Computed values

Q: What does HSE06 give for rhombohedral AsNaSn [R3m, No. 160]?
A: The calculated min. direct gap is 1.18 eV.
Measurements on AsNaSn (P63mc) find a smallest direct gap of 0.76 eV (powder, diffuse reflectance).

Q: What does r2SCAN0 give for CsBeF3 [Pm-3m]?
A: The calculated min. direct gap is 9.02 eV, the density is 5.27 g/cm^3 and the energy relative to the most stable decomposition products is 671 meV per atom.